formula & symmetry & system & theory & remark & computed band gap [eV] & experimental value \\
\hline
Sr$_{6}$Cu$_{3}$N$_{5}$ & P4$_{2}$mc & - & DFT-r2SCAN & - & 0.72 & - \\
ZnCd$_{2}$C$_{3}$N$_{6}$ & C2/m & under biaxial strain of +2% in the (010) plane & DFT-HSE06 & - & 3.36 & - \\
LaGe & Pnma & - & DFT-r2SCAN & - & 0.00 & band gap = 0 eV (a metal, no gap) \\
NiTaO(PO4)2 & Pnma & - & DFT-HSE06 & - & 1.35 & - \\
CaSi$_{4}$O$_{4}$ & I4$_{1}$/amd & - & DFT-HSE06 & - & 1.61 & - \\
MnNi$_{5}$ & P$\bar{6}$m2 & - & DFT-HSE06 & - & 0.00 & - \\
TiGeSe & P4/nmm & +0.5% uniaxial strain along [100] & DFT-HSE06 & - & 0.00 & - \\
TaNb$_{2}$Tc$_{3}$ & P4/mmm & - & DFT-r2SCAN & - & 0.00 & - \\
Cs2AmO2Cl4 & C2/m & - & DFT-HSE06 & - & 2.25 & - \\
Sr2SnO4 & P21/c & +1.6% uniaxial strain along [010], other dimensions held & PBE0 & - & 4.72 & unstrained Sr2SnO4 (Cmce): optical gap = 4.6 eV (roughly, at an unstated temperature, by optical absorption) \\
wurtzite-derived Mg$_{2}$SbN$_{3}$ & Cmc2$_{1}$ & [001] axis strained uniaxially by -2.4% & r²SCANh & - & 2.62 & - \\
Li2RhCl6 & P21/c & - & DFT-HSE06 & - & 1.49 & - \\
MgSc$_{2}$SnO$_{6}$ & - & (10$\bar{1}$0) surface slab, ca. 9 Å thick, in the ordered crystal's own setting, outermost Sc sites occupied by Ga & DFT-HSE06 & - & 2.34 & - \\
BaSiS3 & C2/m & - & DFT-r2SCAN & - & 3.25 & - \\
HfMoB$_{2}$ & Amm2 & - & r²SCAN+SOC & - & 0.00 & - \\
KPdO6Br & P312 & - & DFT-HSE06 & - & 3.26 & - \\
Mg2Ir2B & Immm & - & DFT-r2SCAN & - & 0.00 & - \\
BaAuSbTe$_{3}$ & P2$_{1}$/m & - & DFT-HSE06 & - & 0.79 & - \\
Li$_{4}$Ni$_{5}$Co$_{3}$O$_{16}$ & Cm & - & r²SCAN+U & - & 0.84 & - \\
C$_{7}$H$_{4}$ClFO & P2$_{1}$/c & - & DFT-HSE06 & - & 4.11 & - \\
Cs4TlCl5 & I4 & (110) surface, 15.1 Å film & DFT (LDA) & - & 3.96 & - \\
Mg2HgO3 & C2/c & - & DFT-HSE06 & - & 0.99 & - \\
RbScO2 & I-42d & (110) surface, 8.4 Å film & HISS & - & 4.52 & - \\
TbYCu2O4 & P-3m1 & - & DFT-HSE06 & 4f levels left out & 3.93 & - \\
Ni$_{9}$InSb$_{2}$ & P$\bar{3}$m1 & - & BEEF-vdW & - & 0.00 & - \\
LaAc$_{2}$ThBi$_{4}$ & P2/m & - & r²SCAN+rVV10 & - & 0.00 & - \\
HfO(SO$_{4}$) & Pnma & - & DFT-HSE06 & - & 5.93 & - \\
Ta$_{7}$W & Cmmm & [100] axis strained uniaxially by +2% & DFT-r2SCAN & - & 0.00 & - \\
NaYSe2 & R-3m & on the lattice of NaInSe2 & HSE06@PBE & - & 2.47 & - \\
Ca$_{2}$Pd$_{3}$Ge$_{4}$Si & P$\bar{4}$m2 & - & DFT-r2SCAN & - & 0.00 & - \\
Ba$_{2}$ScHO$_{3}$ & P4/nmm & - & DFT-HSE06 & - & 4.91 & - \\
Ba$_{5}$As$_{3}$ & P6$_{3}$/mcm & +4.5% (0001) biaxial strain, out-of-plane dimension fixed & DFT-HSE06 & - & 0.00 & - \\